We ran r²SCAN+D4+SOC on InCu2PSe4 (I-42m) and found that its calculated lowest direct bandgap is 0.484 eV.

We ran r²SCAN + SOC on Cd3Se2S (Cc) and found that its intrinsic electrical conductivity in the most conductive direction divided by the relaxation time at 600 K is 7.4e-05 ×10¹⁸ per Ω m s, its intrinsic electrical conductivity in the most conductive direction divided by the relaxation time at 900 K is 0.0055 ×10¹⁸ per Ω m s, its undoped electrical conductivity normalised by relaxation time τ (second principal axis, 600 K) is 7.2e-05 ×10¹⁸ per Ω m s, its undoped electrical conductivity normalised by relaxation time τ (second principal axis, 900 K) is 0.0054 ×10¹⁸ per Ω m s, its undoped electrical conductivity over relaxation time along the third principal axis at 600 K is 7.2e-05 ×10¹⁸ per Ω m s and its undoped electrical conductivity over relaxation time along the third principal axis at 900 K is 0.0053 ×10¹⁸ per Ω m s.

We ran DFT-HSE06 on As vacancy in ZnInAsTe (R3m) (remark: further charges may be stable) and found that its charge-state transition level (+3/+1) referenced to the VBM is 0.14 eV, its charge-state transition level (+3/+1) under the CBM is 0.87 eV, its charge-state transition level (+1/-1) referenced to the VBM is 0.71 eV and its charge-state transition level (+1/-1) under the CBM is 0.30 eV.

We ran r²SCAN+rVV10 on C12H10O16Tb2 (P-1) and found that its effective mass of electrons is 6.90 m_0.

We ran DFT-r2SCAN on Zr2Rh6C (Fm-3m) and found that its shear modulus is 102 GPa, its E is 269 GPa, its Poisson's ratio is 0.31, its calculated density is 10.5 g/cm^3, its bulk modulus (K) is 240 GPa and its universal anisotropy is 0.14.

When a ZrSe2/PdSe2 heterobilayer is calculated with r²SCAN+rVV10 with HSE06 band edges (remark: this method failed a lab check: barrier for holes), the valence band offset (PdSe2 relative to ZrSe2) is -0.035 eV.

When VCr7 (I4/mmm) is calculated with DFT-HSE06, the calculated band-gap energy is 0.00 eV.

When LaInO3 (P63/mmc) is calculated with PET-OMat-S (machine-learned potential), the average volume per atom is 16.1 Å³/atom. Experimentally, LaInO3 (Pnma) has a volume of 13.97 Å³/atom (295 K, diffraction).

When ZrNb3Fe8 (I-42d) is calculated with DFT-r2SCAN, the net magnetic moment μ is 1.39 μ_B/atom.

We ran DFT-r2SCAN on Mg2ZnBN3 (P6_3/mmc) and found that its enthalpy of formation is -0.86 eV/atom.

When holes in γ′-GaSe (R-3m) is calculated with r²SCAN + SOC, the Seebeck coefficient at 900 K and a carrier concentration of 1e+18 cm⁻³ is 574 μV K⁻¹, the Seebeck coefficient at 900 K and a carrier concentration of 1e+19 cm⁻³ is 377 μV K⁻¹, the Seebeck coefficient at 900 K and a carrier concentration of 1e+20 cm⁻³ is 190 μV K⁻¹ and the Seebeck coefficient at 900 K and a carrier concentration of 1e+21 cm⁻³ is 59 μV K⁻¹.

We ran DFT-r2SCAN on Sc2Mo3Si4 (P2_1/c) and found that its average net Bader charge per Sc atom is 1.52 e, its average net Bader charge per Mo atom is 0.14 e and its average net Bader charge per Si atom is -0.87 e.